Computed values

* zircon-type LuPO4 (I41/amd): vdW-DF3-opt2 lattice constant a 6.808 Å, lattice constant c 5.981 Å; vs experiment: a = 6.783, c = 5.947 Å (diffraction)
* orthorhombic Cs<sub>2</sub>PdS<sub>2</sub> (Cmc2<sub>1</sub>, no. 36), (100) plane strained biaxially by -3.6%: HSE06 lattice constant a 3.755 Å, lattice constant b 12.27 Å, lattice constant c 12.38 Å, density 5.081 g/cm³, mean distance to the nearest neighbour 2.781 Å, shortest distance from S to its first shell of neighbours 2.388 Å
* rhombohedral GaSeF (R3m, no. 160), P = 6 GPa: HSE06+D3 lattice constant a 3.716 Å, lattice constant c 14.06 Å, density 4.969 g/cm³, mean distance to the nearest neighbour 1.965 Å, mean distance from the Se site to its 3 nearest neighbours 2.369 Å
* rock-salt ZnO (Fm-3m), Fe substituting for Zn, 1 in 16: r2SCAN lattice constant a 4.277 Å, change in volume per atom 0.664 %
* Mg2CuGaSe4 (I-4), at 6 GPa: HSE06 lattice constant a 5.621 Å, lattice constant c 11.21 Å, density 4.668 g/cm³, mean distance to the nearest neighbour 2.402 Å, shortest distance from Mg to its first shell of neighbours 2.485 Å, longest distance from Mg to its first shell of neighbours 2.502 Å
* monoclinic BaZnIn<sub>4</sub> (P2<sub>1</sub>/m, no. 11): PBEsol lattice constant a 4.655 Å, lattice constant b 7.499 Å, lattice constant c 9.238 Å
* orthorhombic MnFePtCo (Imm2, no. 44), uniaxial [100] strain of -2.4%: PBEsol lattice constant a 3.498 Å, lattice constant b 3.670 Å, lattice constant c 7.337 Å, density 12.86 g/cm³, mean distance to the nearest neighbour 2.512 Å, shortest distance from Co to its first shell of neighbours 2.490 Å
* triclinic In<sub>2</sub>GaAl<sub>2</sub>BAs<sub>6</sub> (P1, no. 1), ordered, space group Cm, 50% unlike pairs: r2SCAN lattice constant a 3.998 Å, lattice constant b 6.993 Å, lattice constant c 10.55 Å, density 4.929 g/cm³, mean distance to the nearest neighbour 2.368 Å
* cubic Y<sub>2</sub>AuZn (Fm-3m, no. 225): r2SCAN lattice constant a 7.153 Å, density 7.990 g/cm³, mean distance to the nearest neighbour 3.097 Å, shortest distance between two atoms 3.097 Å
* rhombohedral KBiSe<sub>2</sub> (R-3m, no. 166): HSE06+D3 lattice constant a 4.186 Å, lattice constant c 22.625 Å; vs experiment: a = 4.264, c = 23.029 Å (298 K, diffraction)
* monoclinic WV<sub>2</sub>S<sub>6</sub> (C2/m, no. 12): r²SCAN+rVV10 lattice constant a 15.13 Å, lattice constant b 3.195 Å, lattice constant c 7.075 Å, density 4.962 g/cm³, mean distance to the nearest neighbour 2.318 Å, β of the conventional cell 110.7 °
* monoclinic Li<sub>4</sub>Ca<sub>3</sub>Si<sub>2</sub>N<sub>6</sub> (C2/m, no. 12): r2SCAN lattice constant a 5.776 Å, lattice constant b 9.677 Å, lattice constant c 5.959 Å; vs experiment: a = 5.787 Å (single crystal, 295 K, single-crystal X-ray diffraction, on the paper's own axes)
* La<sub>5</sub>AgZn<sub>4</sub>, (110) slab, ≈8-Å-thick layer: PBEsol lattice constant a 5.255 Å, lattice constant b 18.38 Å, mean distance to the nearest neighbour 3.121 Å, height between the outermost atoms 5.228 Å
* tetragonal SiS<sub>2</sub> (I4/mcm, no. 140): r²SCAN+D3(BJ) lattice constant a 7.476 Å, lattice constant c 5.570 Å, density 1.967 g/cm³, mean distance to the nearest neighbour 2.129 Å, shortest distance from Si to another atom 2.129 Å; vs experiment: SiS2 (orthorhombic, Ibam): density 2.02 g/cm³
* rhombohedral CdIn<sub>4</sub>P<sub>4</sub>S (R3m, no. 160): r2SCAN lattice constant a 4.172 Å, lattice constant c 51.19 Å, density 4.697 g/cm³, mean distance to the nearest neighbour 2.534 Å
* 3R-WS<sub>2</sub>, uniaxial [1-100] strain of -2.4%: HSE06+D3 lattice constant a 3.093 Å, lattice constant c 19.01 Å, density 7.732 g/cm³, mean distance to the nearest neighbour 2.372 Å, shortest distance from S to its first shell of neighbours 2.372 Å, longest distance from S to its first shell of neighbours 2.392 Å; vs experiment: unstrained WS2 (3R, R3m): a = 3.162, c = 18.5 Å, density 7.73 g/cm³
* rhombohedral Ca<sub>4</sub>N<sub>2</sub>ClI (R-3m, no. 166): r2SCAN lattice constant a 3.731 Å, lattice constant c 41.48 Å, density 3.494 g/cm³, mean distance to the nearest neighbour 2.631 Å
* gamma-CuI: r²SCAN0 lattice constant a 6.061 Å; vs experiment: a = 6.05 Å
* rhombohedral KAl<sub>3</sub>(SO<sub>4</sub>)<sub>2</sub>(OH)<sub>6</sub> (R-3m, no. 166): BEEF-vdW lattice constant a 7.089 Å, lattice constant c 17.988 Å; vs experiment: a = 6.97, c = 17.27 Å (alunite)
* tetragonal UAs<sub>2</sub> (P4/nmm, no. 129): optB86b-vdW lattice constant a 3.946 Å, lattice constant c 8.021 Å; vs experiment: a = 3.954, c = 8.116 Å (Cu2Sb type (C38), X-ray powder diffraction)
* orthorhombic LaZnP (Cmcm, no. 63): r2SCAN lattice constant a 4.058 Å, lattice constant b 7.024 Å, lattice constant c 8.806 Å, density 6.225 g/cm³, mean distance to the nearest neighbour 2.632 Å, mean distance from P to its 3 nearest neighbours 2.342 Å
* tetragonal SrSnO<sub>3</sub> (I4/mcm, no. 140), P = 3 GPa: r2SCAN lattice constant a 5.648 Å, lattice constant c 8.201 Å, density 6.457 g/cm³, mean distance to the nearest neighbour 2.152 Å, mean distance from the Sn site to its 6 nearest neighbours 2.045 Å; vs experiment: SrSnO3 (orthorhombic, Pnma) at ambient pressure: density 6.56 g/cm³ (powder, X-ray density)
* Heusler Pd<sub>2</sub>MnSn: PBEsol lattice constant a 6.320 Å; vs experiment: a = 6.383 Å (polycrystal, X-ray diffraction)
* trigonal Ba<sub>2</sub>TiMnSe<sub>6</sub> (P-3m1, no. 164), (0001) plane strained biaxially by +1.5%: r2SCAN (remark: not the ground state) lattice constant a 7.156 Å, lattice constant c 6.011 Å, density 5.303 g/cm³, mean distance to the nearest neighbour 2.709 Å, shortest distance from Ti to its first shell of neighbours 2.556 Å, longest distance from Ti to its first shell of neighbours 2.556 Å